Computed values

DFT-PBEsol run on EuNiZnAl₂ (space group I4mm) (remark: without LO-TO splitting) finished: highest Γ-point phonon frequency = 316 cm⁻¹
DFT (r2SCAN) run on Zr8O3N4 (space group R-3m) finished: bulk modulus K = 216 GPa
DFT (r2SCAN) run on NbNiGa (space group F-43m) finished: Nb–Ni nearest-neighbor distance = 2.47 Å, Ni–Ga nearest-neighbor distance = 2.47 Å
r2SCAN+rVV10 with HSE06 band edges run on cubic SrF₂ (111)/trigonal SnS₂ (0001) heterojunction finished: ΔE_v (SrF₂ relative to SnS₂) = -1.96 eV, ΔE_c (SrF₂ relative to SnS₂) = 4.83 eV
hybrid DFT (HSE06) run on Al5As3S3 (space group Pna21) finished: computed band-gap energy = 3.10 eV
r2SCAN+D3(BJ) run on ordered LiIn₀.₅Ga₀.₅Te₂ (space group I-4) finished: total (electronic + ionic) dielectric constant = 9.0
DFT (r2SCAN) run on ordered Ta₀.₅Nb₀.₅As (space group Imm2) (remark: metallic, and in good metals electrons carry most of the heat) finished: B/G = 1.78, longitudinal sound velocity v_L = 5.58 km s⁻¹, shear wave velocity = 3.17 km s⁻¹, average sound velocity = 3.52 km s⁻¹, Debye temperature θ_D = 404 K, theoretical minimum κ_L = 0.98 W/m-K
TM run on Ni₂CuAl (space group P4/mmm) finished: ΔH_f = -0.39 eV/atom; vs measured: Ni2CuAl (alloy, Pm-3m): formation enthalpy -155.6 kJ/mol, or -0.4032 eV/atom (high-temperature direct reaction calorimetry)
r2SCAN and r2SCAN+rVV10 run on BaAu₂GeSeS₃ (space group P1) (remark: signs depend on the cell's orientation) finished: Pockels coefficient r63 = 0.47 pm/V, Pockels coefficient r51 = -0.40 pm/V, Pockels coefficient r52 = -0.39 pm/V, Pockels coefficient r13 = 0.28 pm/V, Pockels coefficient r11 = -0.26 pm/V, Pockels coefficient r41 = 0.23 pm/V
r2SCAN+U and HSE06 run on β-NiUO₄ finished: frequency of the strongest IR mode = 557 cm⁻¹, intensity of the strongest IR band = 2086 km/mol, summed IR intensity ΣI_IR = 5957 km/mol, highest longitudinal-optic (LO) polar mode frequency = 781 cm⁻¹
r2SCAN+rVV10 run on half-Heusler LiZnN (110)/cubic Rb₂PbCl₆ (110) interface finished: work per unit area to separate the interface into two free surfaces = 1.15 J/m2, shortest interatomic distance across the interface = 2.28 Å
DFT (r2SCAN) run on EuAmZr₂O₇ (space group Imma) finished: computed band-gap energy = 0.00 eV